Simulation summary

Task: estimate the the RPA on formation and cohesion (on r2SCAN's orbitals) result for TiVP [Pnma] (remark: from hcp Ti).
Answer: ΔE_f^RPA -1.101 eV atom⁻¹

Task: estimate the the RPA on formation and cohesion (on r2SCAN's orbitals) result for ilmenite-type MnGeO3 [R-3] (remark: from α-Mn and O2 molecules).
Answer: ΔE_f^RPA -1.977 eV atom⁻¹

Task: estimate the the RPA on formation and cohesion (on r2SCAN's orbitals) result for Mg2GeO4 [Fd-3m].
Answer: ΔE_f^RPA -2.65 eV atom⁻¹ and E_coh (RPA) 5.00 eV atom⁻¹

Q: What does the RPA on formation and cohesion (on r2SCAN's orbitals) give for TiP2 [Pnma] (remark: from hcp Ti)?
A: The ΔE_f^RPA is -0.83 eV atom⁻¹.

Q: What does the RPA on formation and cohesion (on r2SCAN's orbitals) give for CO2 [Pa-3]?
A: The ΔE_f^RPA is -1.38 eV atom⁻¹ and the E_coh (RPA) is 5.39 eV atom⁻¹.

Task: estimate the the RPA on formation and cohesion (on r2SCAN's orbitals) result for ThOsTa2O3 [Cmme].
Answer: ΔE_f^RPA -2.28 eV atom⁻¹

Task: estimate the the RPA on formation and cohesion (on r2SCAN's orbitals) result for γ-TiAl (remark: from hcp Ti).
Answer: ΔE_f^RPA -0.41 eV atom⁻¹
As measured, TiAl (P4/mmm) has a formation enthalpy of -72.7 kJ/mol.

Task: estimate the the RPA on formation and cohesion (on r2SCAN's orbitals) result for Sr2AsI [R-3m].
Answer: ΔE_f^RPA -1.67 eV atom⁻¹ and E_coh (RPA) 3.43 eV atom⁻¹

Q: What does the RPA on formation and cohesion (on r2SCAN's orbitals) give for LaIrSi [P213]?
A: The ΔE_f^RPA is -0.92 eV atom⁻¹.